First-principles data

Calculations on KIr₂SiB in I4mm, #107 with r2SCAN yield a density of 7.81 g/cm³, an E_coh of 5.63 eV/atom and a density of states at the Fermi level of 0.03 per eV per atom.

Calculations on MoTcZn in C2/m, #12 (NM calculation) with r2SCAN yield an atomic volume of 14.8 Å³/atom.

With r2SCAN, we obtain for rock salt HfN in Fm3̄m, #225 (at p = 4.5 GPa) an atomic volume of 11.4 Å³/atom. Experiment gives HfN (Fm-3m) at ambient pressure a volume of 11.53 Å³/atom (diffraction).

With r2SCAN, we obtain for the CoSn₂ (101) surface in I4/mcm, #140 (NM calculation) a WF of 4.36 eV.

Calculations on BiMn₆O₈(PO₄) in F4̄3m, #216 with r2SCAN yield a net magnetization of 1.30 Bohr magnetons per atom.

Calculations on BaHgOTe in Cmc21 with HSE06 yield a calculated smallest valence-to-conduction band separation at the same k-point of 1.45 eV.

Calculations on h-ScN in P6₃/mmc, #194 with PET-MAD-S 1.6 (machine-learned potential) yield a G_VRH of 67.92 GPa, a VRH-averaged elastic modulus E of 177.8 GPa and a Hill-averaged Poisson ratio of 0.309.

With r²SCAN+U, we obtain for MnF3 in P6/m a formation energy ΔEcp relative to the most competing phases of 17 meV/atom.

Calculations on W₃Mo in P4₂/mmc, #131 with MACE-MPA-0 (machine-learned potential) yield an E_f of 0.13 eV/atom.

With r2SCAN, we obtain for Sr₄CrOsTc₂O₁₂ in P2₁, #4 an E_f of -2.43 eV/atom.

With r2SCAN, we obtain for Ba₂Mo₅O₈N in P4/mmm, #123 an atomic volume of 12.7 Å³/atom.

Calculations on NiAs-type PtBi with r2SCAN yield a near-Fermi-level density of states (DOS, window half-width ≈ 0.2 eV) of 0.439 states/eV per atom and a mean Fermi velocity ⟨vF⟩ of 9.349 10⁵ m/s.

With GW (G₀W₀@HSE06), we obtain for Rb₂K₂O(O₂) in Pmmm, #47 a calculated VBM–CBM gap of 4.17 eV.

With r2SCAN, we obtain for half-Heusler ZrRhBi a density of 10.18 g/cm³, a formation energy ΔEcp relative to the most competing phases of -235 meV/atom and an E_coh of 5.31 eV/atom.

With r²SCANh, we obtain for Pb₂MgTeO₆ in R3, #146 an atomic volume of 12.7 Å³/atom. Measurements on Pb2MgTeO6 (Fm-3m) find a volume of 12.72 Å³/atom (diffraction).

With VASP (PBEsol), we obtain for magnesium-doped GaAs with a dopant concentration of 10^17.3 cm⁻³, annealed at 600 °C after growth at 1000 °C, an anion share of 0 and a hydrogen partial pressure of 10^−4 bar (remark: in holes, at the solubility limit) a log₁₀(doping limit/cm⁻³) of 19.75.

Calculations on Zr₂GeSiO₈ in I4̄, #82 (+2.4% axial strain along [110] at fixed cross-section) with PBE yield a calculated VBM–CBM gap of 3.77 eV.

Calculations on GaBP₂ in R3m, #160 with PBE+D3(BJ) (remark: doubtful) yield an orientationally averaged electronic relative permittivity εr,∞ of 10.47 and a mean long-wavelength refractive index of 3.236.

With PET-OMat-S+D3(BJ) (machine-learned potential), we obtain for brucite (MgH₂O₂) ((0001) biaxial strain, ε∥ = +3%, ε⊥ = 0) a strain-induced change in total energy of 8.787 meV/atom and an average in-plane stress (tensile positive) of 5.589 GPa.

With r2SCAN, we obtain for TiMo2Sn in Ama2 (no spin) a shear modulus μ of 90 GPa and an E of 235 GPa.

With PBE, we obtain for LuRhIn in Pnma, #62 a net magnetization of 0.00 Bohr magnetons per atom.

With r2SCAN, we obtain for macedonite (PbTiO₃) ((001) biaxial strain, ε∥ = +2%, ε⊥ = 0) (remark: doubtful) an electron effective mass m* of 0.94 m₀.

Calculations on CsZrBrCl₆ in P1̄, #2 with r²SCAN+rVV10 yield an atomic volume of 31.5 Å³/atom.

Calculations on CoZr₄N₄ in Cmcm, #63 with r2SCAN yield a density of 7.21 g/cm³, an E_coh of 6.80 eV/atom and a density of states at the Fermi level of 0.34 per eV per atom.